Computed values

| Compound | Symmetry | System | Functional | Remark | Formation enthalpy [eV/atom] | measured |
|---|---|---|---|---|---|---|
| MgTiPd4 | Cmmm | - | r2SCAN meta-GGA | - | -0.55 | - |
| Ba2HgMoO6 | I4/m | - | r²SCANh | - | -2.27 | - |
| Ta₂Co₃Ni₃ | Pmmm, orthorhombic | - | r2SCAN meta-GGA | - | -0.20 | - |
| Na₂Cu₂CrTe₄ | C2/m, monoclinic | - | HSE06 hybrid DFT | doubtful: it includes the strain energy of another functional's geometry | -0.56 | - |
| lanthanum orthoferrite | Imma, orthorhombic | - | DFT (PBEsol) | - | -2.46 | LaFeO3 (Pnma): formation enthalpy -1374 kJ/mol (298 K) |
| tin selenohypodiphosphate | P2₁/c, monoclinic | - | optB86b-vdW | - | -0.25 | - |
| PbCuMn₂Cl₈ | Cmmm, orthorhombic | - | r²SCAN+U+rVV10 | - | -1.27 | - |
| K₂AuGa | R3m, rhombohedral | - | r²SCAN+rVV10 | - | -0.19 | - |
| Bi1.5Cr0.5Te3 | R-3m | random alloy | r²SCAN+rVV10 | - | -0.28 | - |
| GaNbSbO₅ | P1̄, triclinic | - | r²SCAN+rVV10 | - | -2.23 | - |
| Zr₃Bi₂Sb | Cmcm, orthorhombic | - | PET-OMAD-S (machine-learned potential) | - | -0.59 | - |
| Mg4Se3S | R3m | - | r²SCAN+rVV10 | - | -1.49 | - |
| Sc₂Pt₄GaSi | Amm2, orthorhombic | - | r2SCAN meta-GGA | - | -1.16 | - |
| Sc₂Ni₂BiSb | Pm, monoclinic | - | r2SCAN meta-GGA | - | -0.84 | - |
| Y₄N₂Po₃ | C2/m, monoclinic | - | r2SCAN meta-GGA | - | -1.59 | - |
| Ba(N3)2 | P21/m | - | HSE06 hybrid DFT | - | -0.10 | formation enthalpy -5.3 kcal/mol |
| MgCd2Zn2O5 | R3m | - | DFT-LDA | - | -1.59 | - |
| BaAg2SiTe3Se | Cm | - | r²SCAN+rVV10 | - | -0.68 | - |
| TaNbPtCo3 | R3m | - | RPA@PBEsol | doubtful: it includes the strain energy of another functional's geometry | -0.23 | - |
| SnSiCo6Ge4 | P6/mmm | - | rVV10 | doubtful: it includes the strain energy of another functional's geometry | -0.10 | - |
| AgNi₃AuSn | R3m, rhombohedral | - | HSE06 hybrid DFT | - | 0.15 | - |
| Sc(TeO₃)F | Pnna, orthorhombic | - | r2SCAN meta-GGA | - | -2.60 | - |
| Sr3Pt2Ge2 | Immm | - | r2SCAN meta-GGA | - | -0.82 | - |
| Rb₂MgPu₂Se₆ | C2/m, monoclinic | - | r²SCAN+rVV10 | - | -1.55 | - |